Computed values

orthorhombic PdTe₂ (Pnnm) was studied in PBEsol+DMFT, where its γ equals 2.988 mJ/(mol K²). Measurements on PdTe2 (P-3m1) find a Sommerfeld coefficient of 6 mJ/(mol K²) (from 0.4 to 3 K, from the normal state's heat capacity, on a single crystal).
rhombohedral SrNiCuSi (R3m) was studied in PBEsol+DMFT, where its γ equals 4.884 mJ/(mol K²).
Within r2SCAN, harmonic, at constant volume, rhombohedral La₂ScAlO₆ (R3̄) is found to have a harmonic heat capacity CV at 298 K (r2SCAN) of 194 J/(mol K).
tetragonal Ag₂(NH₃)₄SO₄ (P4̄2₁c) was studied in r2SCAN+rVV10, where its CV at 50 K equals 71 J/(mol K), its CV at 100 K equals 126 J/(mol K), its CV at 200 K equals 207 J/(mol K), its CV at 298 K equals 264 J/(mol K), its CV at 600 K equals 370 J/(mol K) and its CV at 1000 K equals 444 J/(mol K).
orthorhombic Ti₂Zn₃In₃ (Pmmm) was studied in r²SCAN, where its energy above the convex hull equals 25 meV/atom, its E_coh equals 2.82 eV per atom, its density of states at the Fermi level equals 0.34 per eV per atom, its bare electronic specific heat coefficient γ equals 6.40 mJ/(mol K²) and its volumetric mass density equals 7.54 g/cm3.
Within PBEsol+DMFT, tetragonal ZrRhCuSi₂ (I4̄m2) is found to have a γ of 6.285 mJ/(mol K²).
Within r2SCAN+rVV10, tetragonal RaFe₂Se₄ (I4/m) is found to have a phonon entropy at 50 K of 53.9 J/(mol K), a phonon entropy at 100 K of 121.8 J/(mol K), a phonon entropy at 200 K of 218.4 J/(mol K), a phonon entropy at 298 K of 282.8 J/(mol K), a phonon entropy at 600 K of 401.1 J/(mol K) and a phonon entropy at 1000 K of 489.3 J/(mol K).
Within r²SCAN, hexagonal MgMn₆As₄ (P6̄m2) is found to have an energy above the convex hull of 61 meV/atom, an E_coh of 3.35 eV per atom, a density of states at the Fermi level of 0.50 per eV per atom, a bare electronic specific heat coefficient γ of 13.0 mJ/(mol K²) and a volumetric mass density of 6.00 g/cm3.
tetragonal Sc₅NiAu₄ (P4/mmm) was studied in r²SCAN, where its energy above the convex hull equals 15 meV/atom, its E_coh equals 4.62 eV per atom, its density of states at the Fermi level equals 0.60 per eV per atom, its bare electronic specific heat coefficient γ equals 14.1 mJ/(mol K²), its volumetric mass density equals 9.55 g/cm3 and its formation energy per atom including spin-orbit coupling equals -0.795 eV per atom.
orthorhombic Ti₂CoN (Cmcm) was studied in PBEsol+DMFT, where its γ equals 8.572 mJ/(mol K²).
Within r²SCAN, rhombohedral PuSe (R3̄m) is found to have an energy above the convex hull of 0.0 meV/atom, an E_coh of 4.82 eV per atom, a density of states at the Fermi level of 0.70 per eV per atom, a bare electronic specific heat coefficient γ of 3.28 mJ/(mol K²), a volumetric mass density of 10.51 g/cm3 and a formation energy per atom including spin-orbit coupling of -1.880 eV per atom.
Within r2SCAN+rVV10, Pt2Bi3Sb (P21) is found to have an energy above the convex hull of 13 meV/atom, an E_coh of 4.11 eV per atom, a density of states at the Fermi level of 0.23 per eV per atom, a bare electronic specific heat coefficient γ of 3.30 mJ/(mol K²), a volumetric mass density of 12.74 g/cm3 and a formation energy per atom including spin-orbit coupling of -0.264 eV per atom.